Crystal, Space group, Case, Theory, Remark, Result
Ta6IrSn, Pm-3, -, r2SCAN meta-GGA, -, occupation n_5p per Sn atom 2.9; occupied Sn 5p band center relative to the Fermi level -4.17 eV
Rb2TlCdBr6, P2_1/c, -, r2SCAN+rVV10, -, calculated electronic band gap E_g with SOC included 0.00 eV
Ca2Zn7, R-3m, -, r2SCAN meta-GGA, -, ħω_p 4.72 eV; root-mean-square Fermi velocity 7.14 ×10⁵ m/s; figure of merit ρ_0λ 16.6 ×10⁻¹⁶ Ω m²; minimum plasma energy ħω_p 3.69 eV; largest principal plasma frequency 5.16 eV; resistivity–mean free path product along the best axis 14.2 ×10⁻¹⁶ Ω m²
HoCuSi, P63/mmc, "(10-10) surface, ending in 2 Ho over CuSi and, on the other side, ending in CuSi over CuSi", r2SCAN meta-GGA, -, avg. surface energy γ_s 2.01 J m-2; mean direction-averaged surface stress (tensile positive) 1.1 N/m
Sc2Nb3Ge3, Amm2, (011) surface, r2SCAN+rVV10, -, surface energy γ 2.15 J m-2
Cs3PrNd2Te6, C2/m, -, r2SCAN+rVV10 shifted to the HSE06 gap, -, long-wavelength limit of the optical refractive index n_∞ 2.48; electronic dielectric constant 6.13; refractive index n (λ = 589 nm) 2.81; birefringence in the long-wavelength limit 0.133; 589 nm birefringence 0.263; direct optical absorption onset E_onset at 1 μm⁻¹ 2.58 eV
ordered Sr0.25Ca0.75O, C2/m, -, r2SCAN+U, -, r2SCAN+U BTE 4ph share of heat-carrying phonon scattering at T = 300 K 7.1 %
Na6Ag4Mg5Si5O20, I-4, -, "a hybrid's calculation of manganese's light (HSE06 ΔSCF on r2SCAN+U's structure, scaled to measurement)", -, luminescence energy of divalent manganese 2.3 eV
Cu3Pt3S8, R-3m, -, r2SCAN meta-GGA, -, mean Bader atomic volume of copper 13.3 Å3; mean Bader atomic volume of platinum 15.7 Å3; mean Bader atomic volume of sulfur 20.7 Å3
Ti2Cr2C3, C2/m, -, HSE06 hybrid DFT, -, wavenumber of the lowest-lying optical phonon at the Brillouin zone centre (negative if imaginary) 192.1 cm⁻¹
LaPtBi, P63mc, "(11-20) surface, 7.1 Å film", DFT (PBEsol), -, surface ionisation energy 3.69 eV
YNi4Au3O12, Im-3, -, r2SCAN+U, -, d(log moment)/d(log volume) 1.52
lead metavanadate, Pnma, -, r2SCAN meta-GGA, -, mean Bader atomic volume of lead 19.5 Å3; mean Bader atomic volume of vanadium 6.8 Å3; mean Bader atomic volume of oxygen 13.5 Å3
Ba8In2Ga, C2/m, -, r2SCAN meta-GGA, -, shear modulus μ 9.3 GPa; E 23.0 GPa; Poisson ratio 0.24; crystallographic density D_x 4.60 g/cc; bulk modulus of elasticity 14.3 GPa; Ranganathan–Ostoja-Starzewski anisotropy index 0.43
inverse spinel magnesium gallate, P4_122, "Zn dopant on a Ga site, 4c (0.25, 0.25, 0.38)", r2SCAN with HSE06 band edges, further charges may be stable, zero-phonon line (ZPL) for electron capture at q = 0 3.29 eV; relaxation energy for electron capture in charge state 0 1.09 eV; mean phonon energy ħω for electron capture at q = 0 62 meV; Huang–Rhys factor (lower bound) for electron capture in the 0 charge state 17.6; classical electron capture barrier for charge state 0 1.11 eV; vertical emission energy for radiative electron capture by the 0 state 2.20 eV
InGaB2Sb4, Amm2, -, DFT (PBEsol), -, E_f 0.35 eV atom⁻¹